Calculated properties

Crystal	Space group	Case	Functional	Remark	Result	measured
Ga₅N₂PSbAs	#8	-	r²SCAN	-	D(E) averaged from about 0.2 eV below to about 0.2 eV above E_F 0.064 states/eV per atom	-
Y-Pt-In-Sn compound Y₃PtIn₃Sn₂	-	slab cut parallel to the (101̄0) plane, about 13 Å thick (on the ordered crystal's own axes), with Ge for the outermost Sn	r²SCAN	-	D(E) averaged from about 0.2 eV below to about 0.2 eV above E_F 0.337 states/eV per atom	-
Mg-Cu-Al compound Mg₃Cu₄Al	#139	-	r²SCAN	-	D(E) averaged from about 0.2 eV below to about 0.2 eV above E_F 0.227 states/eV per atom	-
zirconium boride (ZrB)	#63	-	r2SCAN-L	-	D(E) averaged from about 0.2 eV below to about 0.2 eV above E_F 0.717 states/eV per atom; average Fermi velocity 3.532 10⁵ m/s	-
TiGeS2Se2	P-3m1	-	r2SCAN+rVV10	-	D(E) averaged from about 0.2 eV below to about 0.2 eV above E_F 0.156 states/eV per atom; Hill shear modulus 23.56 GPa; Young's modulus (Voigt–Reuss–Hill average) 58.94 GPa; second-order elastic constant C11 140.1 GPa; second-order elastic constant C12 37.63 GPa; second-order elastic constant C13 10.67 GPa	-
Mo-Mn-Fe-Ga compound MoMnFeGa	#216	-	r2SCAN+SOC	-	D(E) averaged from about 0.2 eV below to about 0.2 eV above E_F 0.178 states/eV per atom	-
Sc-Ru-Ni-Zn compound ScRuNiZn	#216	(110) face, 8.6 Å film	r²SCAN	-	D(E) averaged from about 0.2 eV below to about 0.2 eV above E_F 0.659 states/eV per atom	-
SbAlNP	P2221	-	WC	-	D(E) averaged from about 0.2 eV below to about 0.2 eV above E_F 0.145 states/eV per atom	-
LaPtPdIn	R3m	(11-20) surface, 6.9 Å film	r²SCAN	-	D(E) averaged from about 0.2 eV below to about 0.2 eV above E_F 0.610 states/eV per atom	-
Nb-Ru-Co compound Nb₂RuCo₃	#194	(101̄0) face, 12.4 Å film	r2SCAN+rVV10	-	D(E) averaged from about 0.2 eV below to about 0.2 eV above E_F 1.059 states/eV per atom; spin polarization near the Fermi level -16.28 %; highest spin moment of any atom 1.808 Bohr magnetons	-
HfTiSe₂Te₂	#10	+2% uniaxial strain along [010]	r2SCAN-L	-	D(E) averaged from about 0.2 eV below to about 0.2 eV above E_F 0.242 states/eV per atom	-
MgZn2-type ScTc₂(101̄0) surface	-	9.0 Å film	r²SCAN	-	D(E) averaged from about 0.2 eV below to about 0.2 eV above E_F 0.762 states/eV per atom	-
W-Mo compound WMo₈	#139	(101) face, 8.9 Å film	r²SCAN	-	D(E) averaged from about 0.2 eV below to about 0.2 eV above E_F 0.818 states/eV per atom	-
Si3C2	Cm	-	HSE	-	D(E) averaged from about 0.2 eV below to about 0.2 eV above E_F 0.107 states/eV per atom	-
TaTi3Ge2	I4mm	-	GGA-PBEsol	-	D(E) averaged from about 0.2 eV below to about 0.2 eV above E_F 0.738 states/eV per atom; Hill shear modulus 64.66 GPa; Young's modulus (Voigt–Reuss–Hill average) 170.6 GPa; second-order elastic constant C11 203.2 GPa; second-order elastic constant C12 151.2 GPa; second-order elastic constant C13 98.63 GPa	-
Rh-Pd-Zn-Al compound RhPdZnAl	#99	+3% uniaxial strain along [110]	SOGGA	-	D(E) averaged from about 0.2 eV below to about 0.2 eV above E_F 0.288 states/eV per atom; average Fermi velocity 6.192 10⁵ m/s; elastic strain energy 8.722 meV atom⁻¹; longitudinal stress in uniaxial tension (+) or compression (−) 7.107 GPa	-
ZrIrCo4	F-43m	+0.5% uniaxial strain along [001]	OFR2	-	D(E) averaged from about 0.2 eV below to about 0.2 eV above E_F 1.144 states/eV per atom; spin polarization near the Fermi level -61.01 %; highest spin moment of any atom 1.533 Bohr magnetons	-
strontium platinum zinc germanide (SrPt₂ZnGe)	#119	(100) face, 4.3 Å film	HISS	-	D(E) averaged from about 0.2 eV below to about 0.2 eV above E_F 0.345 states/eV per atom	-
Ru-Co compound RuCo	#51	-	GGA-PBEsol	-	D(E) averaged from about 0.2 eV below to about 0.2 eV above E_F 1.248 states/eV per atom; average Fermi velocity 2.961 10⁵ m/s; spin polarization near the Fermi level 7.03 %; highest spin moment of any atom 0.533 Bohr magnetons	-
Pd-Au-Ag-Cu compound Pd₂Au₂AgCu₂	#12	(001) face, 5.9 Å film	GGA-PBEsol	doubtful	D(E) averaged from about 0.2 eV below to about 0.2 eV above E_F 0.367 states/eV per atom	-
Pt-Cu compound Pt₄Cu	#139	-	r2SCAN+SOC	-	D(E) averaged from about 0.2 eV below to about 0.2 eV above E_F 1.356 states/eV per atom	-
CoNi4Ag3	P4mm	+1.5% biaxial strain in the (100) plane	GGA-PBEsol	-	D(E) averaged from about 0.2 eV below to about 0.2 eV above E_F 1.101 states/eV per atom; spin polarization near the Fermi level -66.85 %; highest spin moment of any atom 1.787 Bohr magnetons; elastic strain energy 2.939 meV atom⁻¹; average in-plane normal stress (+ tensile, − compressive) 2.407 GPa	-
Mg-Sc-Pd-Au compound Mg₃Sc₃Pd₂Au	#189	(101̄0) face, 18.7 Å film	GGA-PBEsol	-	D(E) averaged from about 0.2 eV below to about 0.2 eV above E_F 0.850 states/eV per atom	-
copper tin sulfide (Cu₂SnS₃)	#164	on the lattice of Cd2SnS3	GGA-PBEsol	-	D(E) averaged from about 0.2 eV below to about 0.2 eV above E_F 0.221 states/eV per atom; second-order elastic constant C11 89.59 GPa; second-order elastic constant C12 12.47 GPa; second-order elastic constant C13 -9.35 GPa; second-order elastic constant C33 -1.02 GPa; second-order elastic constant C44 0.65 GPa	-
L12 CrPt₃	#221	-	HISS	-	D(E) averaged from about 0.2 eV below to about 0.2 eV above E_F 0.760 states/eV per atom; spin polarization near the Fermi level 55.35 %; highest spin moment of any atom 3.599 Bohr magnetons	ordered moment 2.88 μB (for Cr, polarized neutron diffraction)
Fe2Co	Fmmm	(001) surface, 11.9 Å film	GGA-PBEsol	doubtful	D(E) averaged from about 0.2 eV below to about 0.2 eV above E_F 0.873 states/eV per atom	-
cobalt ruthenium nickel silicide (CoRuNi₂Si₄)	#99	-	r²SCAN	doubtful: the average over energy may be far from the value at the Fermi level itself, and can even change the other way	D(E) averaged from about 0.2 eV below to about 0.2 eV above E_F 0.393 states/eV per atom	-
platinum palladium germanide (Pt₂PdGe₄)	#166	-	r²SCAN	-	D(E) averaged from about 0.2 eV below to about 0.2 eV above E_F 0.328 states/eV per atom	-
V-Rh compound V₇Rh	#139	-	OFR2	-	D(E) averaged from about 0.2 eV below to about 0.2 eV above E_F 0.884 states/eV per atom	-
lanthanum tin selenide (La₄SnSe₃)	#139	(100) face, 6.1 Å film	HSE	-	D(E) averaged from about 0.2 eV below to about 0.2 eV above E_F 0.433 states/eV per atom	-
CaPt₂GeSi(100) surface	#129	8.5 Å film	rev-vdW-DF2	-	D(E) averaged from about 0.2 eV below to about 0.2 eV above E_F 0.563 states/eV per atom	-
Fe5Al3	Cmmm	-	WC	-	D(E) averaged from about 0.2 eV below to about 0.2 eV above E_F 0.931 states/eV per atom; spin polarization near the Fermi level -35.47 %; highest spin moment of any atom 1.978 Bohr magnetons	-